Simulation summary

[SevenNet-l3i5+D3(BJ) (machine-learned potential)] Zn2HgTe3 (zinc mercury telluride) in P1, no. 1, +2.4% uniaxial strain along [001]: volume = 27.3 Å³/atom
[PET-MAD-S 1.6 (machine-learned potential)] Sc2S2Te in Immm, no. 71, +3% biaxial strain in the (001) plane: volume = 26.4 Å³/atom
[PET-OMat-S (machine-learned potential)] Cd3S2Se in C2/c, no. 15: volume = 21.8 Å³/atom
[r2SCAN+rVV10] K2Ca(SeO3)2 in R-3, no. 148: volume = 16.2 Å³/atom
[PBE0] BaGeF6 in R-3m: volume = 14.1 Å³/atom; vs expt.: volume = 13.63 Å³/atom (diffraction)
[N12] SrHSeBr in P63mc, no. 186: volume = 27.8 Å³/atom
[r2SCAN] YMn2CmO3Se2 in C222: volume = 17.3 Å³/atom
[rev-vdW-DF2] C2H3AgClN in P21/m, at 3 GPa: volume = 11.6 Å³/atom
[r2SCAN+D3(BJ)] intermetallic HfTi2Au9 in P-3m1, no. 164: volume = 17.6 Å³/atom
[PBEsol] Zr3HfAl2C2 in P-3m1: volume = 16.8 Å³/atom
[r2SCAN] Li2ReF6 (lithium rhenium fluoride) in P42/mnm, no. 136: volume = 11.0 Å³/atom
[r2SCAN] Bi3SeBr7 in P3m1, no. 156: volume = 36.2 Å³/atom